Calculations on Ti2NbAs (P42/mmc) with r2SCAN yield a volume of 16.1 A^3/atom.

Calculations on purple plague (AuAl2) (Fm-3m) (+1.6% biaxial strain in the (110) plane) with EAM (force field) yield a volume of 19.1 A^3/atom. In experiments on unstrained AuAl2 (Fm-3m), the volume is 18.00 Å³/atom (diffraction).

Calculations on MgNb2O6 (R3) with r2SCAN+rVV10 yield a volume of 12.1 A^3/atom. Measurements on MgNb2O6 (Pbcn) find a volume of 11.31 Å³/atom (diffraction).

With PET-OMat-S (machine-learned potential), we obtain for 2H-AgAlO2 (external pressure of 8 GPa) a volume of 10.8 A^3/atom. Experiment gives AgAlO2 (P63/mmc) at ambient pressure a volume of 11.09 Å³/atom (diffraction).

Calculations on Mo (Im-3m) with RPBE yield a volume of 16.0 A^3/atom. When Mo (Im-3m) is measured, the volume is 15.57 Å³/atom (diffraction).

Calculations on Zr4CN3 (Pm-3m) (+2.4% equibiaxial strain in (001)) with PET-MAD-S 1.6 (machine-learned potential) yield a volume of 12.9 A^3/atom.

With PBE, we obtain for LiBiI4 (Imma) a volume of 40.8 A^3/atom.

Calculations on HgSO4 (F-43m) with PBE yield a volume of 25.6 A^3/atom. As measured, HgSO4 (Pmn21) has a volume of 12.65 Å³/atom (diffraction).

Calculations on Sm2Rh2In (P4/mbm) with r2SCAN yield a volume of 21.9 A^3/atom.

With PET-OMat-S (machine-learned potential), we obtain for half-Heusler LiZnAs a volume of 17.7 A^3/atom.

Calculations on Sr3GeS4 (Cm) with r2SCAN+rVV10 yield a volume of 26.3 A^3/atom.

With PBE, we obtain for hcp Hf (P63/mmc) a volume of 22.6 A^3/atom. Experimentally, it has a volume of 22.35 Å³/atom (diffraction).

Calculations on Fe2BeAl (I4/mmm) with r2SCAN yield a volume of 11.4 A^3/atom.

Calculations on RbCeNi2As2 (P-3m1) with r2SCAN yield a volume of 22.2 A^3/atom.

Calculations on CaGe2 (I4/mmm) with PBEsol yield a volume of 23.4 A^3/atom.

Calculations on RbAg2PS4 (I-42m) with r2SCAN+rVV10 yield a volume of 22.8 A^3/atom.